Simulation summary

formula & space group & case & measured & theory & remark & highest Γ-point phonon frequency [cm⁻¹] \\
\hline
Cd1 Cu2 Se2 Sn1 Te2 & Fmm2, no. 42 & - & - & r²SCAN+rVV10 & without LO-TO splitting & 212 \\
La4 O13 Si3 Sr1 & P63, no. 173 & - & - & r²SCAN & without LO-TO splitting & 1003 \\
Mo2W2S7Te & P3m1 & - & - & GFN1-xTB (tight binding) & doubtful: it relaxed to a cell whose proportions differ from the given one's by over 8%; without LO-TO splitting & 452 \\
Al1 Cd2 Li1 Te4 & Pmn21, no. 31 & - & - & r²SCAN+rVV10 & without LO-TO splitting & 328 \\
In1 O6 Y3 & R-3, no. 148 & - & - & r²SCAN & without LO-TO splitting & 614 \\
Al1 Cd1 Sb1 Se1 & R3m, no. 160 & biaxially strained by -1% in the (0001) plane & - & optB88-vdW & without LO-TO splitting & 332 \\
VHfCN & I41md & - & - & PBEsol & without LO-TO splitting & 713 \\
Al1 Hf1 Ni1 Pd1 & F-43m, no. 216 & - & - & SevenNet-0 (machine-learned potential) & without LO-TO splitting & 238 \\
Cl4 O2 Pu1 Rb2 & C2/m, no. 12 & - & - & r²SCAN+rVV10 & without LO-TO splitting & 947 \\
CuAuSn & I4/mmm & +3% uniaxial strain along [110] & - & PBEsol & without LO-TO splitting & 184 \\
In1 Sc1 Se2 & P63/mmc, no. 194 & biaxially strained by -2% in the (0001) plane & - & r²SCAN & without LO-TO splitting & 308 \\
D022 tantalum trialuminide & - & biaxially strained by +1% in the (001) plane & - & r²SCAN & without LO-TO splitting & 354 \\
Sr2GaNbO6 & I4/m & - & - & MACE-MPA-0+D3(BJ) (machine-learned potential) & without LO-TO splitting & 786 \\
CrMnAs & P4/nmm & - & - & r²SCAN & without LO-TO splitting & 257 \\
CdI2-type silicon disulfide & - & - & SiS2 (bulk chain structure of edge-sharing tetrahedra, Ibam): highest zone-centre phonon = 630 cm⁻¹ (Raman) & r²SCAN+rVV10 & without LO-TO splitting & 576 \\
Hf2TiRu & P4/mmm & - & - & MACE-MPA-0 (machine-learned potential) & without LO-TO splitting & 208 \\
Al1 O4 W1 & C2/m, no. 12 & biaxially strained by +1% in the (010) plane & - & r²SCAN & without LO-TO splitting & 872 \\
Mn1 O6 Ti1 V2 & P1, no. 1 & - & - & r²SCAN+U & without LO-TO splitting & 658 \\
Nb2TaSiGe5 & C2 & - & - & PET-MAD-S 1.6 (machine-learned potential) & without LO-TO splitting & 332 \\
Al1 Se3 Te1 Tl1 Zn1 & P1, no. 1 & - & - & PBEsol & without LO-TO splitting & 346 \\
ordered BCl1.5I1.5 & Pm, no. 6 & - & - & LDA & without LO-TO splitting & 935 \\
Ga1 In1 S3 & Cmc21, no. 36 & - & - & HSE06+D3(BJ) & without LO-TO splitting & 407 \\
Co5 Ni1 Ti1 & P4/mmm, no. 123 & fixed TiNiPt5 cell & - & PBEsol & doubtful; without LO-TO splitting & 171 \\
Al1 Ba1 Si2 Zn1 & I-4m2, no. 119 & - & - & PET-MAD-S 1.6 (machine-learned potential) & without LO-TO splitting & 319 \\